Computed values

- SrZnPF (space group P4/nmm): DFT-r2SCAN isochoric heat capacity (50 K) 23.6 J/(mol K), isochoric heat capacity (100 K) 56.0 J/(mol K), isochoric heat capacity (200 K) 83.6 J/(mol K), isochoric heat capacity (298 K) 92.0 J/(mol K), isochoric heat capacity (600 K) 97.6 J/(mol K), isochoric heat capacity (1000 K) 99.2 J/(mol K)
- GaPtRhSc (space group I-4m2): DFT-r2SCAN energy above hull 31 meV/atom, cohesive energy 5.54 eV/atom, states at Fermi level 0.24 per eV per atom, unenhanced Sommerfeld coefficient 2.24 mJ/(mol K²), density 11.16 g/cm³, formation energy with spin-orbit coupling -1.031 eV/atom
- FeYSi (space group P-62m): DFT-r2SCAN energy above hull 95 meV/atom, cohesive energy 4.99 eV/atom, states at Fermi level 0.22 per eV per atom, unenhanced Sommerfeld coefficient 1.56 mJ/(mol K²), density 5.23 g/cm³
- (11-20)-oriented Ni4PdCo surface (space group P3m1), 3.8 Å film: PBEsol+DMFT electronic heat capacity coefficient γ 220.32 mJ/(mol K²)
- anti-K2NiF4-type Ca4As2O: DFT-r2SCAN vibrational entropy (50 K) 20.3 J/(mol K), vibrational entropy (100 K) 73.5 J/(mol K), vibrational entropy (200 K) 161.7 J/(mol K), vibrational entropy (298 K) 223.3 J/(mol K), vibrational entropy (600 K) 340.2 J/(mol K), vibrational entropy (1000 K) 427.7 J/(mol K)
- Ni9MoAs2 (space group P4/mmm), +1.2% biaxial strain in the (110) plane: PBEsol+DMFT electronic heat capacity coefficient γ 54.41 mJ/(mol K²)
- NbS2Br2 (space group C2/m): r²SCAN+rVV10 vibrational entropy (50 K) 18.0 J/(mol K), vibrational entropy (100 K) 53.5 J/(mol K), vibrational entropy (200 K) 113.0 J/(mol K), vibrational entropy (298 K) 155.5 J/(mol K), vibrational entropy (600 K) 237.5 J/(mol K), vibrational entropy (1000 K) 300.0 J/(mol K)
- InRhZr2 (space group P4/mmm): DFT-r2SCAN energy above hull 96 meV/atom, cohesive energy 5.38 eV/atom, states at Fermi level 0.73 per eV per atom, unenhanced Sommerfeld coefficient 6.92 mJ/(mol K²), density 8.38 g/cm³
- CoNb3Se6 (space group P6322): DFT-r2SCAN energy above hull 2 meV/atom, cohesive energy 4.85 eV/atom, states at Fermi level 0.39 per eV per atom, unenhanced Sommerfeld coefficient 9.1 mJ/(mol K²), density 6.74 g/cm³
- Cr2KTe4 (space group R-3m): r²SCAN+rVV10, harmonic, at constant volume harmonic heat capacity at 298 K by r2SCAN 168.0 J/(mol K)
- MgCuZn (space group P-4m2): DFT-r2SCAN energy above hull 25 meV/atom, cohesive energy 2.54 eV/atom, states at Fermi level 0.24 per eV per atom, unenhanced Sommerfeld coefficient 1.71 mJ/(mol K²), density 5.69 g/cm³
- B2 PdAl (space group Pm-3m): DFT-r2SCAN mean linear thermal expansion coefficient at 300 K 12.82 10⁻⁶/K, mean Grüneisen parameter at 300 K 2.438, heat capacity at constant pressure at 300 K 47.92 J/(mol K), entropy at 298.15 K 65.02 J/(mol K)
- BiAuNi (space group F-43m): DFT-r2SCAN energy above hull 68 meV/atom, cohesive energy 3.39 eV/atom, states at Fermi level 0.43 per eV per atom, unenhanced Sommerfeld coefficient 3.03 mJ/(mol K²), density 13 g/cm³, formation energy with spin-orbit coupling 0.124 eV/atom
- Zr3PdNiCuAl3 (space group P-6), -0.75% biaxial strain in the (11-20) plane: PBEsol+DMFT electronic heat capacity coefficient γ 11.943 mJ/(mol K²)
- niobium monoxide (space group Pm-3m): PBEsol+DMFT at 600 K, paramagnetic mass enhancement by DMFT 1.13, electronic heat capacity coefficient γ by DMFT, per formula unit 2.6 mJ/(mol K²), instantaneous local moment by DMFT 1.581 μB, lasting local moment by DMFT 0.12 μB, paramagnet's gap by DMFT 0.0 eV; vs measured: Sommerfeld coefficient = 2.48 mJ/(mol K²) (ordered defect NaCl), band gap = 0 eV (a metal, no gap)
- SrRh12Si6 (space group R-3m): DFT-r2SCAN energy above hull 15 meV/atom, cohesive energy 5.77 eV/atom, states at Fermi level 0.50 per eV per atom, unenhanced Sommerfeld coefficient 22.2 mJ/(mol K²), density 8.57 g/cm³